First-principles data

ZnBe$_3$Se$_4$ [P$\bar{4}$3m]; DFT (r2SCAN); frequency of the highest phonon mode: 564 cm^-1; maximum ω$_{LO}$(Γ): 564 cm^-1; average phonon frequency ⟨ω⟩: 274 cm^-1; Debye temperature θ$_D$ from the average phonon frequency: 526 K; largest gap in the vibrational density of states (VDOS): 141 cm^-1; zero-point energy (ZPE): 51.0 meV/atom
AuCrS₂ [No. 166]; DFT (r2SCAN); frequency of the highest phonon mode: 426 cm^-1; average phonon frequency ⟨ω⟩: 232 cm^-1; Debye temperature θ$_D$ from the average phonon frequency: 445 K; largest gap in the vibrational density of states (VDOS): 22 cm^-1; zero-point energy (ZPE): 43.1 meV/atom; constant-volume specific heat capacity at 298 K: 0.281 J/g·K
LiTlNpCl$_6$ [P$\bar{3}$1c]; r2SCAN+rVV10; frequency of the highest phonon mode: 325 cm^-1
Ba$_2$PO$_3$N [Pnma]; DFT (r2SCAN); frequency of the highest phonon mode: 1110 cm^-1; maximum ω$_{LO}$(Γ): 1110 cm^-1; average phonon frequency ⟨ω⟩: 375 cm^-1; Debye temperature θ$_D$ from the average phonon frequency: 719 K; largest gap in the vibrational density of states (VDOS): 294 cm^-1; zero-point energy (ZPE): 69.7 meV/atom
CrON [C2/m]; DFT (r2SCAN); frequency of the highest phonon mode: 1150 cm^-1; average phonon frequency ⟨ω⟩: 486 cm^-1; Debye temperature θ$_D$ from the average phonon frequency: 932 K; largest gap in the vibrational density of states (VDOS): 415 cm^-1; zero-point energy (ZPE): 90.4 meV/atom; constant-volume specific heat capacity at 298 K: 0.593 J/g·K
Hf3GeO8 [I-42m]; DFT (r2SCAN); frequency of the highest phonon mode: 805 cm^-1; maximum ω$_{LO}$(Γ): 795 cm^-1; average phonon frequency ⟨ω⟩: 386 cm^-1; Debye temperature θ$_D$ from the average phonon frequency: 741 K; largest gap in the vibrational density of states (VDOS): 7 cm^-1; zero-point energy (ZPE): 71.9 meV/atom
CaZr(SO$_4$)$_3$ [R3c]; DFT (r2SCAN); frequency of the highest phonon mode: 1355 cm^-1; average phonon frequency ⟨ω⟩: 502 cm^-1; Debye temperature θ$_D$ from the average phonon frequency: 963 K; largest gap in the vibrational density of states (VDOS): 276 cm^-1; zero-point energy (ZPE): 93.4 meV/atom; constant-volume specific heat capacity at 298 K: 0.652 J/g·K
C36 Laves phase HfZn$_2$; DFT (r2SCAN); frequency of the highest phonon mode: 273 cm^-1; average phonon frequency ⟨ω⟩: 140 cm^-1; Debye temperature θ$_D$ from the average phonon frequency: 269 K; largest gap in the vibrational density of states (VDOS): 0 cm^-1; zero-point energy (ZPE): 26.1 meV/atom; constant-volume specific heat capacity at 298 K: 0.232 J/g·K; vs observed: HfZn2 (cubic Laves phase, MgCu2 type, Fd-3m): Debye temperature = 289 K (polycrystal, calorimetric, at 0 K, zero field)
NaSrAs [P-62m]; r2SCAN+rVV10; frequency of the highest phonon mode: 225 cm^-1; maximum ω$_{LO}$(Γ): 221 cm^-1; average phonon frequency ⟨ω⟩: 134 cm^-1; Debye temperature θ$_D$ from the average phonon frequency: 258 K; largest gap in the vibrational density of states (VDOS): 0 cm^-1; zero-point energy (ZPE): 25.0 meV/atom
MnPt$_7$ [Fm$\bar{3}$m]; DFT (r2SCAN); frequency of the highest phonon mode: 203 cm^-1; average phonon frequency ⟨ω⟩: 126 cm^-1; Debye temperature θ$_D$ from the average phonon frequency: 242 K; largest gap in the vibrational density of states (VDOS): 0 cm^-1; zero-point energy (ZPE): 23.4 meV/atom; constant-volume specific heat capacity at 298 K: 0.136 J/g·K
Mg$_2$Ta$_2$VO$_8$ [C2/c]; r2SCAN+U; frequency of the highest phonon mode: 849 cm^-1; maximum ω$_{LO}$(Γ): 847 cm^-1; average phonon frequency ⟨ω⟩: 383 cm^-1; Debye temperature θ$_D$ from the average phonon frequency: 735 K; largest gap in the vibrational density of states (VDOS): 0 cm^-1; zero-point energy (ZPE): 71.2 meV/atom
BaBPO5 [P3121]; DFT (r2SCAN); frequency of the highest phonon mode: 1249 cm^-1; maximum ω$_{LO}$(Γ): 1249 cm^-1; average phonon frequency ⟨ω⟩: 528 cm^-1; Debye temperature θ$_D$ from the average phonon frequency: 1014 K; largest gap in the vibrational density of states (VDOS): 44 cm^-1; zero-point energy (ZPE): 98.3 meV/atom
Pr$_3$AsS$_5$Cl$_2$ [Cc]; DFT (r2SCAN); frequency of the highest phonon mode: 371 cm^-1; maximum ω$_{LO}$(Γ): 371 cm^-1; average phonon frequency ⟨ω⟩: 178 cm^-1; Debye temperature θ$_D$ from the average phonon frequency: 342 K; largest gap in the vibrational density of states (VDOS): 14 cm^-1; zero-point energy (ZPE): 33.2 meV/atom
AgInZrS4 [Imma]; DFT (r2SCAN); frequency of the highest phonon mode: 356 cm^-1; average phonon frequency ⟨ω⟩: 182 cm^-1; Debye temperature θ$_D$ from the average phonon frequency: 349 K; largest gap in the vibrational density of states (VDOS): 0 cm^-1; zero-point energy (ZPE): 33.8 meV/atom; constant-volume specific heat capacity at 298 K: 0.365 J/g·K
In6IrO12 [R-3]; DFT (r2SCAN); frequency of the highest phonon mode: 732 cm^-1; average phonon frequency ⟨ω⟩: 334 cm^-1; Debye temperature θ$_D$ from the average phonon frequency: 641 K; largest gap in the vibrational density of states (VDOS): 30 cm^-1; zero-point energy (ZPE): 62.1 meV/atom; constant-volume specific heat capacity at 298 K: 0.347 J/g·K
Mg2TiO4 [P4122]; DFT (r2SCAN); frequency of the highest phonon mode: 782 cm^-1; maximum ω$_{LO}$(Γ): 782 cm^-1; average phonon frequency ⟨ω⟩: 404 cm^-1; Debye temperature θ$_D$ from the average phonon frequency: 774 K; largest gap in the vibrational density of states (VDOS): 0 cm^-1; zero-point energy (ZPE): 75.1 meV/atom
Ca$_2$Ru$_3$O$_8$ [C2/m]; DFT (r2SCAN); frequency of the highest phonon mode: 665 cm^-1; maximum ω$_{LO}$(Γ): 665 cm^-1; average phonon frequency ⟨ω⟩: 358 cm^-1; Debye temperature θ$_D$ from the average phonon frequency: 688 K; largest gap in the vibrational density of states (VDOS): 0 cm^-1; zero-point energy (ZPE): 66.7 meV/atom
RbHSO4 [P21/c]; DFT (r2SCAN); frequency of the highest phonon mode: 3021 cm^-1; maximum ω$_{LO}$(Γ): 3021 cm^-1; average phonon frequency ⟨ω⟩: 619 cm^-1; Debye temperature θ$_D$ from the average phonon frequency: 1187 K; largest gap in the vibrational density of states (VDOS): 1550 cm^-1; zero-point energy (ZPE): 115.1 meV/atom
Bi2FeAlO6 [R3]; r2SCAN+U; frequency of the highest phonon mode: 707 cm^-1; average phonon frequency ⟨ω⟩: 326 cm^-1; Debye temperature θ$_D$ from the average phonon frequency: 626 K; largest gap in the vibrational density of states (VDOS): 35 cm^-1; zero-point energy (ZPE): 60.7 meV/atom; constant-volume specific heat capacity at 298 K: 0.331 J/g·K
NiGaAlO$_4$ [Imma]; r2SCAN+U; frequency of the highest phonon mode: 787 cm^-1; maximum ω$_{LO}$(Γ): 787 cm^-1; average phonon frequency ⟨ω⟩: 421 cm^-1; Debye temperature θ$_D$ from the average phonon frequency: 807 K; largest gap in the vibrational density of states (VDOS): 0 cm^-1; zero-point energy (ZPE): 78.2 meV/atom
BaMn(SeO4)2 [R-3]; r2SCAN+U; frequency of the highest phonon mode: 909 cm^-1; maximum ω$_{LO}$(Γ): 904 cm^-1; average phonon frequency ⟨ω⟩: 368 cm^-1; Debye temperature θ$_D$ from the average phonon frequency: 706 K; largest gap in the vibrational density of states (VDOS): 366 cm^-1; zero-point energy (ZPE): 68.5 meV/atom
RbLi₂Ga₂(BO₃)₃ [P2/c, No. 13]; DFT (r2SCAN); frequency of the highest phonon mode: 1450 cm^-1; maximum ω$_{LO}$(Γ): 1448 cm^-1; average phonon frequency ⟨ω⟩: 515 cm^-1; Debye temperature θ$_D$ from the average phonon frequency: 988 K; largest gap in the vibrational density of states (VDOS): 188 cm^-1; zero-point energy (ZPE): 95.8 meV/atom
KCu2(SO4)2(OH)2 [C2/m]; DFT (r2SCAN); frequency of the highest phonon mode: 3636 cm^-1; maximum ω$_{LO}$(Γ): 3636 cm^-1; average phonon frequency ⟨ω⟩: 603 cm^-1; Debye temperature θ$_D$ from the average phonon frequency: 1156 K; largest gap in the vibrational density of states (VDOS): 2366 cm^-1; zero-point energy (ZPE): 112.1 meV/atom
Sr$_6$YRh(BO$_3$)$_6$ [R$\bar{3}$]; DFT (r2SCAN); frequency of the highest phonon mode: 1349 cm^-1; maximum ω$_{LO}$(Γ): 1349 cm^-1; average phonon frequency ⟨ω⟩: 475 cm^-1; Debye temperature θ$_D$ from the average phonon frequency: 912 K; largest gap in the vibrational density of states (VDOS): 250 cm^-1; zero-point energy (ZPE): 88.4 meV/atom
rhombohedral chromium(III) bromide; r2SCAN+U+rVV10; frequency of the highest phonon mode: 315 cm^-1; maximum ω$_{LO}$(Γ): 311 cm^-1; average phonon frequency ⟨ω⟩: 153 cm^-1; Debye temperature θ$_D$ from the average phonon frequency: 294 K; largest gap in the vibrational density of states (VDOS): 58 cm^-1; zero-point energy (ZPE): 28.5 meV/atom
fcc Ir [Fm-3m]; DFT (r2SCAN); frequency of the highest phonon mode: 197 cm^-1; average phonon frequency ⟨ω⟩: 145 cm^-1; Debye temperature θ$_D$ from the average phonon frequency: 279 K; largest gap in the vibrational density of states (VDOS): 0 cm^-1; zero-point energy (ZPE): 27.0 meV/atom; constant-volume specific heat capacity at 298 K: 0.124 J/g·K; vs observed: Debye temperature = 420 K (calorimetric, fit of specific heat)
Ti$_2$Pd$_3$ [Cmcm]; DFT (r2SCAN); frequency of the highest phonon mode: 285 cm^-1; average phonon frequency ⟨ω⟩: 154 cm^-1; Debye temperature θ$_D$ from the average phonon frequency: 296 K; largest gap in the vibrational density of states (VDOS): 0 cm^-1; zero-point energy (ZPE): 28.7 meV/atom; constant-volume specific heat capacity at 298 K: 0.285 J/g·K
Fe2CuGe2 [Pmma]; DFT (r2SCAN) (remark: may be too low, without LO-TO splitting); frequency of the highest phonon mode: 345 cm^-1
CuHg$_2$BS$_4$ [I$\bar{4}$]; DFT (r2SCAN); frequency of the highest phonon mode: 622 cm^-1; maximum ω$_{LO}$(Γ): 613 cm^-1; average phonon frequency ⟨ω⟩: 234 cm^-1; Debye temperature θ$_D$ from the average phonon frequency: 449 K; largest gap in the vibrational density of states (VDOS): 175 cm^-1; zero-point energy (ZPE): 43.6 meV/atom
Ge$_3$Si$_2$O(PO$_4$)$_6$ [P$\bar{3}$1c]; DFT (r2SCAN); frequency of the highest phonon mode: 1299 cm^-1; average phonon frequency ⟨ω⟩: 551 cm^-1; Debye temperature θ$_D$ from the average phonon frequency: 1056 K; largest gap in the vibrational density of states (VDOS): 218 cm^-1; zero-point energy (ZPE): 102.4 meV/atom; constant-volume specific heat capacity at 298 K: 0.632 J/g·K
Sc3ZrO6 [P21/m]; DFT (r2SCAN) (remark: may be too low, without LO-TO splitting); frequency of the highest phonon mode: 650 cm^-1
SrCaTeSe [R3m]; r2SCAN+rVV10; frequency of the highest phonon mode: 235 cm^-1; maximum ω$_{LO}$(Γ): 235 cm^-1; average phonon frequency ⟨ω⟩: 123 cm^-1; Debye temperature θ$_D$ from the average phonon frequency: 236 K; largest gap in the vibrational density of states (VDOS): 0 cm^-1; zero-point energy (ZPE): 22.9 meV/atom